Computed values

| Crystal | Space group | Case | Theory | Remark | Result | experiment |
|---|---|---|---|---|---|---|
| Tl2CdF8 | C2/m | - | r2SCAN shifted to the HSE06 gap | - | refractive index at 589 nm (at 35° from c) 1.62; refractive index at 589 nm (along b) 1.63; refractive index at 589 nm (at 21° from a) 1.71 | - |
| InAl₂N₃ | Cmc2₁, No. 36 | - | HSE06 | - | magnetic moment 0.0 μB/atom | - |
| LiAuNpTe₃ | Cmcm, No. 63 | - | r2SCAN+rVV10 | - | sizes of spin moments (with spin-orbit coupling, Np) 3.41 μB | - |
| amorphous silicon boron aluminum oxynitride (Si₀.₅₇B₀.₃₁Al₀.₁₂O₁.₄₁₁N₀.₂₄₉) | - | - | r2SCAN+rVV10 | a learned potential made the glass | longitudinal speed of sound 6.27 km/s; transverse speed of sound 3.64 km/s | - |
| V₂S₃ | P-1, No. 2 | - | r²SCAN | - | volume 17 Å³/atom | - |
| HfRh₆Zn₅ | Cmmm, No. 65 | - | r²SCAN | - | nearest neighbours (Rh–Zn) 2.58 Å; nearest neighbours (Hf–Rh) 2.66 Å | - |
| Ga₂AlAs₂P | F222, No. 22 | - | PBEsol | doubtful: the cell and its end members may not have kept one structure | energy of mixing from Ga2AlAs3 and Ga2AlP3 in the F222 structure 13.13 meV/atom | - |
| NaAlPb2O6 | R3 | - | WC | doubtful: it includes the strain energy of another functional's geometry | formation energy -1.6 eV/atom | - |
| Cs₃La₂TbSe₆ | C2/m, No. 12 | - | r2SCAN+rVV10 | - | hole mass (along a) 0.75 m_e; hole mass (along b) 0.76 m_e; hole mass (normal to the ab plane) 3.8 m_e | - |
| tetragonal Sn(100) on tetragonal CdZnTe₂(100) [zincblende (110)] | - | - | r2SCAN+rVV10 | this method failed a lab check: work of separation | work of separation 0.420 J/m² | - |
| CrFe5Pd2 | I4/mmm | - | vdW-DF2 | doubtful | theoretical band gap 0.0 eV | - |
| Y2SeS2 | Immm | - | r2SCAN+rVV10 | - | highest phonon frequency 372 cm-1; highest longitudinal phonon frequency at gamma 372 cm-1; mean phonon frequency 180 cm-1; Debye temperature of the mean phonon frequency 345 K; widest phonon gap 0 cm-1; zero point energy 33.4 meV/atom | - |
| cubic NiCr₂O₄ | - | - | PBE | - | spin moment of Ni 1.27 μB; spin moment of Cr 2.29 μB | NiCr2O4 (Fddd): ordered moment = 1.83 μB (for Ni, 2 K, neutron powder diffraction), ordered moment = 1.49 μB (for Cr, 2 K, neutron powder diffraction) |
| Nb2B | I4/mcm | (310) surface | r²SCAN | - | work function 3.9 eV | - |
| SrCd₂O₃ | Immm, No. 71 | - | r²SCAN | - | energy above hull 12 meV/atom; cohesive energy 3.90 eV/atom; density 6.99 g/cm³ | - |
| C₁₀H₁₄CdN₈O₂ | P-1, No. 2 | - | r2SCAN+rVV10 | - | mean Bader charge (Cd) 1.42 e; mean Bader charge (C) 1.14 e; mean Bader charge (O) -1.25 e; mean Bader charge (N) -1.41 e; mean Bader charge (H) 0.07 e | - |
| BaCu2O3 | Cmmm | (001) surface, ending in half a plane of Ba over Cu2O3 | r²SCAN | - | surface energy 0.7 J/m2 | - |
| AuScSe2 | P3m1 | - | PBEsol+U | - | volume 23 Å³/atom | - |
| LaSb3 | Pm-3m | - | r2SCAN+rVV10 | - | interband ε2 (3 eV) 16; interband ε2 (5 eV) 5.4 | - |
| TiSn₂O₄ | P4₂/mbc, No. 135 | tin on the titanium site, in the growth environment that most promotes this defect | r2SCAN with HSE06 band edges | further charges may be stable | formation energy with Fermi level in mid gap 0.35 eV | - |
| Pd₃AgBi | Cm, No. 8 | - | Meep, on r2SCAN+rVV10 | - | contrast of the mask's dense lines 95.5 %; mask's difference in best focus between two pitches 8.6 nm | - |
| W2Mn21C6 | Fm-3m | - | r²SCAN | - | theoretical band gap 0.0 eV | - |
| Al₂O₂(CO₃) | C2/c, No. 15 | - | r2SCAN+rVV10 | - | volume 10 Å³/atom | - |
| PrNiIn₄ | Cmcm, No. 63 | - | r²SCAN | - | reflectance (450 nm) 60 %; reflectance (550 nm) 61 %; reflectance (633 nm) 59 %; reflectance (650 nm) 59 % | - |
| Cs₅CoO₂Te | P4/mmm, No. 123 | - | r2SCAN+rVV10 shifted to the HSE06 gap | - | refractive index at 589 nm (across c) 2.44; refractive index at 589 nm (along c) 2.00 | - |
| Sr₂Ag₇In | P-4m2, No. 115 | - | r²SCAN | - | shear modulus 11.6 GPa; Young's modulus 32.5 GPa; Poisson ratio 0.40; density 7.33 g/cm³; hydrostatic bulk modulus 53.8 GPa; universal anisotropy index 1.2 | - |
| Mo₂N | P6₃/mmc, No. 194 | (0001)-oriented surface | r²SCAN | - | work function 5.6 eV | Mo2N (phase not stated): work function = 5.33 eV |
| HfSn₂O₆ | P-31m, No. 162 | - | r2SCAN+D3(BJ) | - | lowest optical phonon at the zone centre (negative if imaginary) 103.9 cm⁻¹; mean electronic relative permittivity 4.198; long-wavelength refractive index (mean over directions) 2.049; birefringence (extraordinary less ordinary index) -0.069 | - |
| CeB | Cmcm, No. 63 | nonmagnetic calculation | r²SCAN | - | theoretical band gap 0.0 eV | - |
| Ti4Mn6AlGe | P-3m1 | double counting: fixed, bands: pbesol, kelvin: 600 | PBEsol+DMFT at 600 K with a fixed double counting, paramagnetic | - | paramagnet's gap by DMFT 0.0 eV; mass enhancement by DMFT 2.00; electronic heat capacity coefficient γ by DMFT, per formula unit 55.7 mJ/(mol K²); paramagnet's largest lasting local moment along one axis by DMFT 0.98 μB; largest instantaneous local moment along one axis by DMFT 2.30 μB | - |
| La₃Pt₂Si₂N₃ | I4/mmm, No. 139 | - | r²SCAN | metallic, and in good metals electrons carry most of the heat | bulk over shear modulus 2.21; longitudinal sound speed 5.26 km/s; transverse sound speed 2.80 km/s; mean sound speed 3.12 km/s; Debye temperature 360 K; minimum lattice thermal conductivity 0.91 W/(m K) | - |
| MnNi3Ga2 | P4/mmm | - | r²SCAN | - | mean Bader charge (Mn) 0.64 e; mean Bader charge (Ni) -0.42 e; mean Bader charge (Ga) 0.31 e | - |